Simulation summary

fluorite-type AuGa2 by optB86b-vdW -> C33 86.7 GPa, C44 22.3 GPa, C66 22.3 GPa
γ-copper(I) bromide by DFT (r2SCAN) -> C33 57.9 GPa, C44 17.1 GPa, C66 17.1 GPa [lab value: C44 14.7 GPa]
beta-iron monoboride (Pnma) by BLYP -> C33 432 GPa, C44 178 GPa, C66 145 GPa
Ta4Nb3 (I4/mmm) by DFT (PBEsol) -> C33 279.9 GPa, C44 50.58 GPa, Poisson's ratio from the Hill-averaged bulk and shear moduli 0.371, polycrystalline longitudinal sound velocity 4.477 km/s, transverse acoustic velocity vT in polycrystalline form 2.024 km/s, Debye temperature from elastic constants 261.3 K
hcp cadmium by DFT (LDA) -> C33 64.7 GPa, C44 22.1 GPa, C66 39.9 GPa [lab value: C33 51.3 GPa (hexagonal, single crystal, 293 K, isothermal), C44 18.5 GPa (hexagonal, single crystal, 293 K, ultrasonic), C66 37.4 GPa (hcp, single crystal, 298 K)]
L12 ZrRh3 (Pm-3m) by RPBE -> C33 298 GPa, C44 134 GPa, C66 134 GPa
Hf4Mn (I4/m), on the lattice of Ta4Mn by DFT (r2SCAN) -> C33 344.9 GPa, C44 69.50 GPa, Poisson's ratio from the Hill-averaged bulk and shear moduli 0.343, polycrystalline longitudinal sound velocity 4.412 km/s, transverse acoustic velocity vT in polycrystalline form 2.157 km/s, Debye temperature from elastic constants 283.0 K
fluorite cadmium fluoride (Fm-3m) by MS2 -> C33 184 GPa, C44 22.1 GPa, C66 22.1 GPa [lab value: C44 21.75 GPa (fluorite, single crystal, 300 K, ultrasonic)]
alpha-quartz-type GaAsO4 (P3121) by optB88-vdW -> C33 98.9 GPa, C44 25.7 GPa, C66 16.0 GPa [lab value: C33 103.5 GPa (single crystal, Brillouin spectroscopy), C44 30.7 GPa (single crystal, Brillouin spectroscopy), C66 19.1 GPa (by Brillouin spectroscopy, on a single crystal)]
LaCd3Al2 (P6/mmm) by rev-vdW-DF2 -> C33 105.9 GPa, C44 25.30 GPa, Poisson's ratio from the Hill-averaged bulk and shear moduli 0.308, polycrystalline longitudinal sound velocity 3.819 km/s, transverse acoustic velocity vT in polycrystalline form 2.011 km/s, Debye temperature from elastic constants 234.7 K
Ir5Cu (P4/mmm) by optPBE-vdW -> C33 378.3 GPa, C44 172.3 GPa, Poisson's ratio from the Hill-averaged bulk and shear moduli 0.263, polycrystalline longitudinal sound velocity 4.980 km/s, transverse acoustic velocity vT in polycrystalline form 2.823 km/s, Debye temperature from elastic constants 384.4 K
Y4ZnAl3 (P4/mmm) by DFT (PBEsol) -> C33 94.53 GPa, C44 68.96 GPa, Poisson's ratio from the Hill-averaged bulk and shear moduli 0.248, polycrystalline longitudinal sound velocity 5.164 km/s, transverse acoustic velocity vT in polycrystalline form 2.987 km/s, Debye temperature from elastic constants 349.8 K
monoclinic neodymium phosphate by optB86b-vdW -> C33 202 GPa, C44 55.9 GPa, C66 52.4 GPa
La2CuAgGe2 (P-6m2) by DFT (PBEsol) -> C33 100.9 GPa, C44 47.72 GPa, Drude plasma energy ħω_p averaged over directions 2.131 eV, basal-plane Drude plasma energy ħω_p 2.472 eV, Drude plasma energy ħω_p along the c axis 1.188 eV, direction-averaged ρλ 52.47 10⁻¹⁶ Ω m²
orthorhombic antimony trisulfide by r2SCAN+rVV10 -> C33 45.6 GPa, C44 31.8 GPa, C66 9.0 GPa
LaAgF4 (P4/mmm) by DFT (r2SCAN) -> C33 91.62 GPa, C44 15.11 GPa, Poisson's ratio from the Hill-averaged bulk and shear moduli 0.352, polycrystalline longitudinal sound velocity 4.348 km/s, transverse acoustic velocity vT in polycrystalline form 2.078 km/s, Debye temperature from elastic constants 276.9 K
FeCr2O4 (Fd-3m) by RPBE -> C33 226 GPa, C44 82.8 GPa, C66 82.8 GPa [lab value: C44 116.7 GPa (chromite, single crystal, 298 K)]
Tl2LiIrCl6 (I4/m) by DFT (r2SCAN) -> C33 32.23 GPa, C44 8.79 GPa, Poisson's ratio from the Hill-averaged bulk and shear moduli 0.367, polycrystalline longitudinal sound velocity 2.707 km/s, transverse acoustic velocity vT in polycrystalline form 1.241 km/s, Debye temperature from elastic constants 144.7 K
K2HgTiSe4 (I-42m) by hybrid DFT (HSE06) -> C33 65.14 GPa, C44 10.67 GPa, Poisson's ratio from the Hill-averaged bulk and shear moduli 0.269, polycrystalline longitudinal sound velocity 2.894 km/s, transverse acoustic velocity vT in polycrystalline form 1.626 km/s, Debye temperature from elastic constants 177.3 K
ZnSe2C2O6F6 (R-3) by rVV10 -> C33 32.37 GPa, C44 6.96 GPa, maximum phonon frequency at Γ (simulation cell) 1100 cm^-1, Poisson's ratio from the Hill-averaged bulk and shear moduli 0.247
HfW2 (P63/mmc) by DFT (PBEsol) -> C33 369.0 GPa, C44 78.22 GPa, Poisson's ratio from the Hill-averaged bulk and shear moduli 0.323, polycrystalline longitudinal sound velocity 4.610 km/s, transverse acoustic velocity vT in polycrystalline form 2.359 km/s, Debye temperature from elastic constants 300.7 K
WSn3S3Se5 (P3m1) by rVV10 -> C33 37.54 GPa, C44 9.73 GPa, Poisson's ratio from the Hill-averaged bulk and shear moduli 0.275
ZrNi2Si (P63/mmc) by DFT (PBEsol) -> C33 300.7 GPa, C44 91.89 GPa, Poisson's ratio from the Hill-averaged bulk and shear moduli 0.288, polycrystalline longitudinal sound velocity 6.588 km/s, transverse acoustic velocity vT in polycrystalline form 3.597 km/s, Debye temperature from elastic constants 501.2 K
Na2SnMoN4 (I-4) by DFT (r2SCAN) -> C33 89.71 GPa, C44 48.68 GPa, Poisson's ratio from the Hill-averaged bulk and shear moduli 0.296, polycrystalline longitudinal sound velocity 5.300 km/s, transverse acoustic velocity vT in polycrystalline form 2.851 km/s, Debye temperature from elastic constants 380.4 K
Rh4NiIn5 (P4/mmm) by DFT (PBEsol) -> C33 190.3 GPa, C44 85.97 GPa, Poisson's ratio from the Hill-averaged bulk and shear moduli 0.349, polycrystalline longitudinal sound velocity 4.707 km/s, transverse acoustic velocity vT in polycrystalline form 2.264 km/s, Debye temperature from elastic constants 300.9 K
W2Nb3C5 (P-6m2) by DFT (PBEsol) -> C33 818.1 GPa, C44 135.5 GPa, Poisson's ratio from the Hill-averaged bulk and shear moduli 0.275, polycrystalline longitudinal sound velocity 7.229 km/s, transverse acoustic velocity vT in polycrystalline form 4.030 km/s, Debye temperature from elastic constants 603.0 K
hcp zinc by r2SCAN+rVV10 -> C33 76.4 GPa, C44 50.5 GPa, C66 78.1 GPa [lab value: C33 61 GPa (hcp), C44 38.3 GPa (hcp, single crystal, 298 K), C66 63 GPa (single crystal)]
Zr2VMo2 (R-3m) by DFT (PBEsol) -> C33 240.7 GPa, C44 57.27 GPa, Poisson's ratio from the Hill-averaged bulk and shear moduli 0.393, polycrystalline longitudinal sound velocity 4.986 km/s, transverse acoustic velocity vT in polycrystalline form 2.097 km/s, Debye temperature from elastic constants 274.8 K
KLiGeF6 (P312) by DFT (PBEsol) -> C33 42.06 GPa, C44 15.19 GPa, Poisson's ratio from the Hill-averaged bulk and shear moduli 0.285, polycrystalline longitudinal sound velocity 4.066 km/s, transverse acoustic velocity vT in polycrystalline form 2.228 km/s, Debye temperature from elastic constants 303.2 K
Lu5In (P4/mmm) by DFT (PBEsol) -> C33 79.20 GPa, C44 50.74 GPa, Poisson's ratio from the Hill-averaged bulk and shear moduli 0.235, polycrystalline longitudinal sound velocity 3.075 km/s, transverse acoustic velocity vT in polycrystalline form 1.809 km/s, Debye temperature from elastic constants 200.8 K
nickel(II) telluride (NiTe) (I4/m) by DFT (PBEsol) -> C33 180.4 GPa, C44 40.30 GPa, Poisson's ratio from the Hill-averaged bulk and shear moduli 0.369, polycrystalline longitudinal sound velocity 3.907 km/s, transverse acoustic velocity vT in polycrystalline form 1.781 km/s, Debye temperature from elastic constants 222.6 K
BeHgSiSe4 (I-4) by DFT (r2SCAN) -> C33 67.17 GPa, C44 34.75 GPa, Poisson's ratio from the Hill-averaged bulk and shear moduli 0.267, polycrystalline longitudinal sound velocity 3.803 km/s, transverse acoustic velocity vT in polycrystalline form 2.144 km/s, Debye temperature from elastic constants 247.3 K